Calculations on Y2Ni2GaAl (Pm) with r²SCAN yield an energy of formation of -0.61 eV/atom.
With r2SCAN+U+rVV10, we obtain for rozenite (FeSO₄·4H₂O) an energy of formation of -1.28 eV/atom. Experimentally, it has a formation enthalpy of -2129 kJ/mol for FeH8SO8, or -1.226 eV per atom (at 298 K).
With r2SCAN+SOC, we obtain for Ca₆Cu₂AuBi₃ (Immm) (remark: doubtful: it includes the strain energy of another functional's geometry) an energy of formation of -0.64 eV/atom.
With r²SCAN, we obtain for Pd₅AlGe (P4/mmm) an energy of formation of -0.59 eV/atom.
Calculations on Ba₄PdCuZn₂ (P6̄m2) with HSE06+D3(BJ) yield an energy of formation of -0.22 eV/atom.
Calculations on GdHBr (R3m) with r2SCAN+rVV10 yield an energy of formation of -1.21 eV/atom.
With r²SCAN, we obtain for Ba₄Ag₃Ga (Pmm2) an energy of formation of -0.29 eV/atom.
Calculations on NbNF2 (Pbca) with r2SCAN+rVV10 yield an energy of formation of -2.47 eV/atom.